r2SCAN meta-GGA gives hexagonal La1 S1 Se1 Tl1 (P-6m2, No. 187) a ρ of 6.105 g/cm³, an average nearest-neighbor distance ⟨d<sub>NN</sub>⟩ of 3.046 Å, a unit-cell edge length a of 4.333 Å, a c-axis lattice parameter of 15.20 Å and a mean La-site bond distance (CN = 6) of 2.964 Å.

r2SCAN meta-GGA gives orthorhombic Li<sub>4</sub>PbO<sub>4</sub> (lithium orthoplumbate) (Cmcm, No. 63) (temperature: 300 K) a lattice thermal conductivity along the a axis of 7.9 W m-1 K-1, a κ<sub>L</sub>,b of 6.0 W m-1 K-1 and a c-axis phonon thermal conductivity k<sub>ph</sub> of 9.9 W m-1 K-1.

r2SCAN meta-GGA predicts that rhombohedral ordered In<sub>0.125</sub>Ga<sub>0.5</sub>Al<sub>0.375</sub>Sb (R3m, No. 160) has a computed minimum direct band gap of 0.401 eV.

r2SCAN+rVV10 gives cubic zinc sulfide (110) grown on cubic boron phosphide (110) a work of separation of 1.03 J m-2, a minimum interfacial distance of 1.94 Å and an interface dipole of -1.08 eV.

r2SCAN meta-GGA predicts that monoclinic Al3 As1 Cd3 Sb2 Se3 (Cm, No. 8) (remark: doubtful) has an average electronic part of the relative permittivity of 7.981 and a direction-averaged n(0) of 2.825.

r2SCAN meta-GGA predicts that monoclinic Cl4 Cs2 O2 Os1 (C2/m, No. 12) has a softest optical mode frequency at q = 0 (negative if unstable) of 31.23 cm⁻¹, an average electronic part of the relative permittivity of 2.994 and a direction-averaged n(0) of 1.730.

r2SCAN+D4 predicts that CsIO3 (R3m) has a computed bandgap energy of 3.44 eV. As measured, it has a band gap of 4.2 eV (powder).

r2SCAN meta-GGA predicts that cubic Au1 Ge1 V6 (Pm-3, No. 200) has a maximum integrated spin magnetization within an atomic sphere of 1.10 μ_B.

DFT (PBEsol) predicts that orthorhombic Ge1 O4 Pb1 (Pnc2, No. 30) has a G<sub>H</sub> of 19.48 GPa, a Young's modulus (Voigt–Reuss–Hill average) of 55.98 GPa, a ν (Hill average) of 0.437, a longitudinal wave velocity of the polycrystalline aggregate of 4.583 km s⁻¹ and a polycrystalline shear wave velocity of 1.531 km s⁻¹.

r2SCAN+U gives monoclinic Ag1 Co1 F4 (P2<sub>1</sub>/c, No. 14) a d<sub>NN</sub>(Co–F) of 1.84 Å and a d<sub>NN</sub>(Ag–F) of 2.26 Å.

r2SCAN+rVV10 predicts that orthorhombic Bi5 La2 Mg1 (Cmmm, No. 65) has a main component V<sub>zz</sub> of the EFG tensor at La of 0.92 ×10²¹ V/m², an EFG asymmetry parameter η at the La site of 0.98, a magnitude of e²qQ/h at the La site of 4.60 MHz, a highest La NQR frequency of 0.883 MHz, a main component V<sub>zz</sub> of the EFG tensor at Mg of 0.71 ×10²¹ V/m² and an EFG asymmetry parameter η at the Mg site of 0.94.

r2SCAN+rVV10 predicts that Y4SbPSe2 (P2/m) has a d<sub>NN</sub>(Y–P) of 2.82 Å, a d<sub>NN</sub>(Y–Se) of 2.88 Å and a d<sub>NN</sub>(Y–Sb) of 2.97 Å.

PET-OMAD-S (machine-learned potential) predicts that rhombohedral Hf1 In3 Pd4 (R-3m, No. 166) has a G<sub>H</sub> of 33.50 GPa, a Young's modulus (Voigt–Reuss–Hill average) of 92.80 GPa, a second-order elastic constant C<sub>11</sub> of 199.5 GPa, a second-order elastic constant C<sub>12</sub> of 114.9 GPa, a second-order elastic constant C<sub>13</sub> of 93.79 GPa and a second-order elastic constant C<sub>33</sub> of 207.2 GPa.

r2SCAN meta-GGA gives monoclinic Ac2 Cr1 O6 (C2/c, No. 15) an oxygen 2p occupation number per atom of 4.7 and an occupied O 2p band center relative to the valence band maximum of -2.31 eV.

r2SCAN+rVV10 predicts that trigonal Bi2 Cl9 Tl3 (P321, No. 150) has a hull distance of 57 meV per atom, a cohesive energy of the solid of 2.92 eV per atom, a ρ of 5.12 g/cm³ and a DFT+SOC formation energy of -1.111 eV per atom.

r2SCAN meta-GGA gives the (001) surface of Pd2Au2AgCu2 (C2/m) (5.9 Å film) an average nearest-neighbor distance ⟨d<sub>NN</sub>⟩ of 2.583 Å, a geometric slab thickness excluding atomic radii of 4.693 Å and a minimum distance between any two atoms of 2.536 Å.

r2SCAN+rVV10 gives tetragonal Ba1 Cl2 Cs2 I2 (I4/mmm, No. 139) an atomic volume of 47.9 Å^3/atom.

r2SCAN meta-GGA gives triclinic AgScCr<sub>2</sub>O<sub>8</sub>·2H<sub>2</sub>O (P-1, No. 2) (remark: without LO-TO splitting) a maximum zone-center phonon frequency (no LO-TO splitting) of 3464 cm⁻¹.

rVV10 gives hexagonal Pt1 Rh1 Ru6 (P-6m2, No. 187) a density of states within about 0.2 eV of the Fermi energy of 1.009 states/eV per atom.

optPBE-vdW predicts that triclinic S1 Te1 (P1, No. 1) (-3% isotropic strain within the (001) plane) has a computed minimum direct band gap of 0.848 eV.

r2SCAN+rVV10 gives monoclinic Ac1 K3 Np2 Te6 (C2/m, No. 12) a formation energy of -1.54 eV per atom.

r2SCAN meta-GGA gives the complex formed by a Zn-for-Ga substitution and a Be-for-Ga substitution in wurtzite gallium nitride (P6<sub>3</sub>mc, No. 186) a pair binding energy (energy released on pairing) for (Be<sub>Ga</sub>-Zn<sub>Ga</sub>)<sup>-1</sup> from Be<sub>Ga</sub><sup>0</sup> + Zn<sub>Ga</sub><sup>-1</sup> of 0.33 eV and a pair binding energy (energy released on pairing) for (Be<sub>Ga</sub>-Zn<sub>Ga</sub>)<sup>-2</sup> from Be<sub>Ga</sub><sup>-1</sup> + Zn<sub>Ga</sub><sup>-1</sup> of -0.44 eV.

r2SCAN meta-GGA gives AgHgAsS3 (Cc) an electron effective mass of 0.61 m_e.

r2SCAN meta-GGA gives tetragonal Fe1 V2 W1 (P4/mmm, No. 123) a V spin moment magnitude (with SOC) of 0.83 μ_B, a W spin moment magnitude (with SOC) of 0.30 μ_B, a Fe spin moment magnitude (with SOC) of 2.38 μ_B and a spin contribution to the total magnetic moment with SOC of 0.64 μB per formula unit.